r2SCAN+rVV10 predicts that ScSeBr [Pmmn] has a hole mass in the heaviest direction of 32.84 mₑ, a density-of-states mass of the holes of 1.22 mₑ, a holes' distance to the next band at their edge of 0.25 eV, a holes' least distance to the next band, among the states near their edge of 0.18 eV, a ratio of the heaviest to the lightest electron mass within the layers of 1.3 and an electron mass in the lightest direction within the layers of 1.04 mₑ.
r2SCAN+rVV10 gives PuOI [P4/nmm] a computed band gap of 0.46 eV.
r²SCAN gives half-Heusler ScAuSn [F-43m] a density of 8.87 g/cm³ and a cohesive energy of 4.42 eV/atom.
HSE predicts that BaZnS2 [Pnma] has a computed band gap of 2.87 eV.
GGA-PBE predicts that Cs2ZnTiTe4 [I-42m] has a density of 4.77 g/cm³, an energy above competing phases of 76 meV/atom and a cohesive energy of 2.95 eV/atom.
GGA-PBEsol gives ScAl2N3 [I-4m2] (remark: without LO-TO splitting) a highest zone-center phonon frequency of 744 cm-1.
DFT-LDA gives AlB2P2As [I-4m2] a volume of 14.6 Å³/atom.
GGA-PBE predicts that Sc2TiAlGe [P4mm] has a formation energy of -0.57 eV/atom.
r²SCAN gives wurtzite ZnS [P63mc] (uniaxial strain ε = -2% along [0001]) a hole mass (harmonic mean over directions) of 0.451 m_e. Experimentally, unstrained ZnS (P63mc) has a hole mass of 0.49 m_e (in the basal plane, top).
DFT-LDA gives Ti_Ca in CaGe2 [P-3m1] (1 out of 9) (remark: doubtful) a substitution energy of 1.68 eV.
vdW-DF3-opt2 gives LaThI4 [Pmma] a formation energy of -1.22 eV/atom.
r²SCAN predicts that RbNaO [P4/nmm] has a density of 3.88 g/cm³, an energy above competing phases of -6 meV/atom and a cohesive energy of 2.77 eV/atom.
HSE gives CaO2 [C2/c] a net magnetic moment of 0.00 μB/atom.
r2SCAN+rVV10 predicts that Cs2Na2SiSe4 [Ibam] has a bulk modulus of 16 GPa.
r²SCAN predicts that LaHg2 [P6/mmm] has a density of 11.26 g/cm³, a cohesive energy of 2.20 eV/atom and a states at Fermi level of 0.73 per eV per atom.
HSE predicts that Mg7H12F2 [P2/m] has a net magnetic moment of 0.00 μB/atom.
HSE predicts that GaAsO3 [R-3] has a computed band gap of 4.94 eV.
HSE predicts that Ba3Zr3O6(BO3)2 [P-62m] has a computed band gap of 5.37 eV.
HSE gives KFeSe2 [C2/c] a computed band gap of 2.07 eV.
GGA-PBEsol gives alpha-LiAlO2 [R-3m] a lowest optical phonon at the zone centre (negative if imaginary) of 256.6 cm⁻¹, a mean electronic relative permittivity of 3.113, a mean lattice thermal conductivity at 300 K of 24.19 W/(m K), a lattice thermal conductivity across the c axis at 300 K of 31.24 W/(m K), a lattice thermal conductivity along the c axis at 300 K of 10.08 W/(m K) and a mean lattice thermal conductivity at 300 K with a single isotope of each element of 25.20 W/(m K). In the lab, LiAlO2 (P41212) shows a thermal conductivity of 13.5 W/(m K) (300 K, experimental value quoted from Ortiz et al.).
GGA-PBEsol gives AlCoCu2 [P4mm] a net magnetic moment of 0.05 μB/atom.
HSEsol predicts that Cs3SbS3 [R3c] has a formation energy of -1.07 eV/atom.
GGA-PBEsol predicts that RbScS2 [R-3m] has an elastic constant C33 of 103.9 GPa, an elastic constant C44 of 32.99 GPa, a Poisson's ratio (Hill average) of 0.242, a longitudinal speed of sound in a polycrystal of 5.268 km/s, a transverse speed of sound in a polycrystal of 3.073 km/s and an elastic Debye temperature of 354.5 K.
r²SCAN predicts that La3MnPO3Te [P4/nmm] has a largest atomic moment of 3.76 μB, a magnetisation of 0.00 T and a lead of parallel spins over the best other order of -523 meV per magnetic atom.
r²SCAN predicts that In17Mo4S32 [Cmm2] has a volume of 22.1 Å³/atom.
r2SCAN+U with independent particles and HSE06's gap, at 589 nm predicts that MnFeO2 [C2/m] (gap: HSE06, wavelength: 589, thickness: 500) has a refractive index at 589 nm, if that lies below the direct gap of 2.24 and a birefringence at 589 nm, if that lies below the direct gap of 0.030.
phonons alone in PBEsol, at 300 K gives V4AuAlC2 [P-6m2] a mean free path of electrons at 300 K of 8.8 nm.
HSE gives SrZn2As2 [P-3m1] a computed least direct gap of 1.11 eV and a density of 5.40 g/cm³.
PET-MAD-S 1.6+D3(BJ) (machine-learned potential) gives NaZnAs [P4/nmm] (-1.5% biaxial strain in the (001) plane) an energy relative to the unstrained cell of 3.106 meV/atom and a mean in-plane stress, positive in tension of -1.769 GPa.
PET-MAD-S 1.6+D3(BJ) (machine-learned potential) gives a two-dimensional (2D) nanosheet of Sb2Te3 [Pnma] (thickness 1 layer) a cleavage energy of 0.32 J/m2.
GGA-PBEsol gives RhBe2 [Cmcm] a net magnetic moment of 0.00 μB/atom.
r2SCANh gives Ba3BiP [P-6m2] a volume of 41.2 Å³/atom.